Calculated properties

HSE06 gives Li₂AlF₅ in Cmcm, orthorhombic a theoretical Eg^dir of 10.03 eV and a theoretical Eg (with SOC) of 10.03 eV. HSE06 gives Rb₂RuI₂Cl₄ in C2/m, monoclinic a theoretical Eg^dir of 1.51 eV. HSE06 gives SrTa₄O₁₁ in P6₃22, hexagonal a theoretical Eg^dir of 5.23 eV, a theoretical density of 7.85 g/cm3 and an energy relative to the most stable decomposition products of -17 meV/atom. HSE06 gives Sr2BiSbO6 in P21/c a theoretical Eg^dir of 3.98 eV, a theoretical Eg (with SOC) of 2.80 eV and a theoretical lowest direct energy gap with spin–orbit effects of 3.39 eV. r²SCAN predicts that LaPrZr₂O₇ in Imma, orthorhombic (remark: 4f levels left out) has a theoretical Eg^dir of 4.41 eV. HSE06 predicts that olivine-type LiNiAsO₄ has a theoretical Eg^dir of 4.96 eV. HSEsol gives Ca₂PdH₄ in I4/mmm, tetragonal a theoretical Eg^dir of 1.21 eV, a theoretical Eg (with SOC) of 0.60 eV, a theoretical density of 3.74 g/cm3 and an energy relative to the most stable decomposition products of 19 meV/atom. HSE06 predicts that C₃₄H₂₀N₂O₈ in P1̄, triclinic has a theoretical Eg^dir of 1.57 eV and a theoretical Eg (with SOC) of 1.51 eV. HSE06 gives CsK2Bi in Fm-3m a theoretical Eg^dir of 1.07 eV, a theoretical Eg (with SOC) of 0.57 eV and a theoretical lowest direct energy gap with spin–orbit effects of 0.57 eV. HSE06 predicts that Na₂Am(CO₃)(PO₄) in P2₁/m, monoclinic has a theoretical Eg^dir of 3.21 eV. HSE06 gives CHA-type silica a theoretical Eg^dir of 7.55 eV. When SiO2 (P42/mnm) is measured, the optical gap is 8.75 eV (single crystal, 290 K, optical absorption threshold). HSE06 predicts that BaLaAgS₃ in Pnma, orthorhombic has a theoretical Eg^dir of 2.39 eV and a theoretical Eg (with SOC) of 2.39 eV. HSE06 predicts that chalcopyrite zinc silicon phosphide in I4̄2d, tetragonal has a theoretical Eg^dir of 2.00 eV, a theoretical density of 3.38 g/cm3 and an energy relative to the most stable decomposition products of -146 meV/atom. Experiment gives it a smallest direct gap of 2.96 eV (298 K) and a density of 3.39 g/cm³ (X-ray). r2SCAN+U predicts that FrFe(SeO₄)₂ in R3̄, rhombohedral has a theoretical Eg^dir of 2.92 eV and a theoretical Eg (with SOC) of 2.85 eV. HSE06 gives Rb₂Pd(BrO₃)₆ in R3̄, rhombohedral a theoretical Eg^dir of 3.45 eV. r2SCAN+U predicts that Sr₃CrSbO₇ in I4mm, tetragonal has a theoretical Eg^dir of 1.10 eV and a theoretical Eg (with SOC) of 0.77 eV. r²SCAN gives Ca₂CuRuO₆ in P2₁/c, monoclinic a theoretical Eg^dir of 0.37 eV. r²SCAN gives BaCu₂F₈ in I4̄, tetragonal a theoretical Eg^dir of 1.97 eV. HSE06 gives Gd₄Ga₂O₉ in P2₁/c, monoclinic a theoretical Eg^dir of 5.23 eV. r2SCAN+rVV10 gives BaAtF in P4/nmm, tetragonal a theoretical Eg^dir of 4.10 eV, a theoretical Eg (with SOC) of 3.22 eV and a theoretical lowest direct energy gap with spin–orbit effects of 3.22 eV. HSE06 gives RbSrCl3 in Pnma a theoretical Eg^dir of 6.79 eV and a theoretical Eg (with SOC) of 6.76 eV. HSEsol gives Li7NbO6 in P1 a theoretical Eg^dir of 5.76 eV, a theoretical Eg (with SOC) of 5.55 eV, a theoretical density of 3.24 g/cm3 and an energy relative to the most stable decomposition products of 21 meV/atom. HSE06 predicts that LiErO₂ in I4₁/amd, tetragonal (remark: 4f levels left out) has a theoretical Eg^dir of 5.99 eV. HSE06 predicts that BaIn₂Se₄ in Cccm, orthorhombic has a theoretical Eg^dir of 2.83 eV, a theoretical Eg (with SOC) of 2.68 eV and a theoretical lowest direct energy gap with spin–orbit effects of 2.68 eV. Experimentally, BaIn2Se4 (Fddd) has a band gap of 2.62 eV (single crystal, 11 K, optical energy gap).